Computed values

Task: estimate the DFT (r2SCAN) result for Pt2 Ta1 Zn2 (No. 65).
Answer: CIE 1976 lightness 77, redness (a*) 4, b* (CIELAB color) 6 and chroma (C*ab) 7

Q: What does DFT (r2SCAN) give for Br1 Ga3 Ge3 Na4 O12 (No. 218) (at 600 K)?
A: The frequency at which the normalised accumulated lattice thermal conductivity reaches 50% is 33 cm⁻¹ and the frequency at which the normalised accumulated lattice thermal conductivity reaches 90% is 105 cm⁻¹.

Q: What does DFT (r2SCAN) give for Pt1 Rh2 Te2 (No. 72) (remark: metallic, and in good metals electrons carry most of the heat)?
A: The B/G is 3.15, the longitudinal wave speed cL is 4.22 km s⁻¹, the transverse speed of sound is 1.99 km s⁻¹, the Debye velocity is 2.24 km s⁻¹, the Debye characteristic temperature is 251 K and the minimum lattice thermal conductivity is 0.65 W/mK.

Q: What does DFT (r2SCAN) give for Co1 Cu1 Ga1 Ru1 (No. 99)?
A: The E_form is 0.06 eV/atom.

Q: What does DFT (r2SCAN) give for As1 Au3 H3 La3 Sb2 (No. 146)?
A: The harmonic average of the effective mass of holes over crystal directions is 0.178 m_0, the Hill shear modulus is 42.32 GPa, the modulus of elasticity (Hill average) is 107.8 GPa, the elastic stiffness c11 is 161.8 GPa and the elastic stiffness c12 is 60.11 GPa.

Q: What does r2SCAN+rVV10 give for Im-3m Fe(110) on P3121 GeO2(10-11)?
A: The minimum distance across the interface d_min is 2.00 Å.

Q: What does DFT (r2SCAN) give for Ag5AuZn2 (Pbam)?
A: The Fermi-level density of states is 0.24 per eV per atom.

Q: What does EV93 give for Bi2 Gd1 Ni1 (No. 129)?
A: The computed band gap Eg is 0.00 eV.

Q: What does DFT-PBEsol give for Li2HgBr4 (I-42m) (at 0.5 GPa)?
A: The min. optical phonon freq. at Γ (imag. as negative) is 42.99 cm⁻¹, the average ε∞ is 3.755, the orientationally averaged refractive index in the long-wavelength limit is 1.938 and the birefringence (ne − no) is -0.009.

Q: What does DFT (r2SCAN) give for Ga1 Nb1 Ru2 (No. 123)?
A: The optical dielectric constant (real part, 633 nm) is 24 and the dielectric loss factor ε″ at 633 nm wavelength is 29.

Q: What does DFT (r2SCAN) give for Pd7 Zr3 (No. 12)?
A: The 4d orbital population per Zr atom (occupied states) is 2.8, the normalized first moment of the occupied Zr 4d projected density of states about EF is -3.23 eV, the 4d orbital population per Pd atom (occupied states) is 9.2 and the normalized first moment of the occupied Pd 4d projected density of states about EF is -3.80 eV.

Q: What does DFT (r2SCAN) give for Au1 Fe1 Pd1 Pt1 (No. 99)?
A: The maximum ρλ over the transport axes is 11.7 ×10⁻¹⁶ Ω m² and the transport spin polarization Pt is 48 %.

Task: estimate the rev-vdW-DF2 result for calcite-type GaBO₃.
Answer: atomic volume 8.8 A^3/atom
When it is measured, the volume is 8.53 Å³/atom (100 K, diffraction).

Task: estimate the hybrid DFT (HSE06) result for Ge1 Ru1 Sm1 (No. 129) (on the lattice of SmFeGe).
Answer: net magnetization 1.98 Bohr magnetons per atom

Q: What does DFT (r2SCAN) give for Ag1 Au4 La2 Zn3 (No. 115)?
A: The principal component of the electric field gradient at the lanthanum site is -3.94 ×10²¹ V/m², the quadrupole asymmetry parameter for lanthanum is 0.60, the La quadrupolar coupling constant CQ (absolute value) is 19.6 MHz, the maximum lanthanum nuclear quadrupole resonance (NQR) frequency is 4.05 MHz and the quadrupole asymmetry parameter for silver is 0.00.

Task: estimate the DFT (r2SCAN) result for Cd1 Mg1 S1 Se1 (No. 156).
Answer: min. optical phonon freq. at Γ (imag. as negative) 27.66 cm⁻¹, average ε∞ 4.820 and orientationally averaged refractive index in the long-wavelength limit 2.195

Task: estimate the DFT (r2SCAN) result for Ba2 Ge1 Zn2 (No. 12).
Answer: elastic tensor component C44 21.0 GPa, elastic tensor component C55 16.5 GPa, elastic tensor component C66 15.4 GPa, elastic tensor component C15 -3.3 GPa, elastic tensor component C25 2.8 GPa and elastic tensor component C35 -5.2 GPa

Q: What does hybrid DFT (HSE06) give for zincblende GaAs (No. 216)?
A: The computed minimum direct band gap is 1.36 eV and the computed band gap with SOC is 1.24 eV.
In experiments on it, the band gap is 1.35 eV (cubic) and the band gap is 1.42 eV (sphalerite, 298 K).

Q: What does r2SCAN+rVV10 give for Ag2BeSnS4 (I-4)?
A: The atomic volume is 20.9 A^3/atom.

Task: estimate the DFT-PBEsol result for Cd1 Cu2 Ge1 S2 Se2 (No. 42).
Answer: min. optical phonon freq. at Γ (imag. as negative) 49.31 cm⁻¹

Task: estimate the DFT-PBEsol result for Br3 Ca3 P1 (No. 221) (remark: without LO-TO splitting).
Answer: highest Γ-point phonon frequency 227 cm⁻¹

Q: What does r2SCAN+rVV10 give for zincblende GeSi?
A: The energy released on reaction with solid magnesium is 0.54 eV per Mg atom and the relative mass increase Δm/m0 for the first Mg uptake step is 48.3 %.

Q: What does DFT (r2SCAN) give for As1 C2 Nb4 Sb1 (No. 187)?
A: The density of states at the Fermi level with spin-orbit coupling is 0.46 per eV per atom.

Q: What does DFT (r2SCAN) give for NiGaS2 (P-4m2)?
A: The magnetisation μ0M is 0.16 T and the spin polarisation P(EF) is -100 %.

Task: estimate the r2SCAN+rVV10 result for Ca1 Sb1 Zr1 (No. 129).
Answer: Drude plasma energy ħΩ_p 2.68 eV, rms band velocity at the Fermi level 5.20 ×10⁵ m/s, product of resistivity and mean free path 35.8 ×10⁻¹⁶ Ω m², ħω_p,min 0.57 eV, ωp,max 3.26 eV and ρλ product along the best axis 24.2 ×10⁻¹⁶ Ω m²

Q: What does DFT (r2SCAN) give for O9 P3 Zn1 (No. 9)?
A: The log-log slope of magnetic moment versus volume is 0.09 and the bulk modulus B is 39.8 GPa.

Task: estimate the r2SCAN+rVV10 result for C₃₂H₃₂N₂O₄S₄ (No. 2).
Answer: E above hull 169 meV atom⁻¹, E_coh 4.93 eV/atom and crystal density 1.45 g/cm³

Task: estimate the DFT (r2SCAN) result for Ga7 La2 Pt1 (No. 99).
Answer: shear modulus 38.2 GPa, Young's modulus E 99.8 GPa, transverse contraction ratio 0.30, crystal density 7.91 g/cm³, bulk modulus B 85.0 GPa and universal elastic anisotropy index 0.17

Task: estimate the DFT (r2SCAN) result for Ca8 Ir2 Sr1 (No. 12).
Answer: elastic tensor component C11 27.9 GPa, elastic tensor component C12 18.0 GPa, elastic tensor component C13 12.5 GPa, elastic tensor component C22 46.9 GPa, elastic tensor component C23 21.1 GPa and elastic tensor component C33 25.2 GPa

Q: What does DFT (r2SCAN) give for Ba2GeO4 (P21/c)?
A: The 5p orbital population per Ba atom (occupied states) is 5.9, the band center ε_5p − E_VBM of occupied Ba states is -10.36 eV, the 4s orbital population per Ge atom (occupied states) is 0.5, the band center ε_4s − E_VBM of occupied Ge states is -5.71 eV, the 4p orbital population per Ge atom (occupied states) is 1.0 and the band center ε_4p − E_VBM of occupied Ge states is -2.97 eV.

Task: estimate the DFT (r2SCAN) result for C3 Sr4 (No. 123).
Answer: E_form 0.10 eV/atom

Q: What does r2SCAN and r2SCAN+rVV10 give for C10H8O6Zn (C2/c)?
A: The εs is 4.1.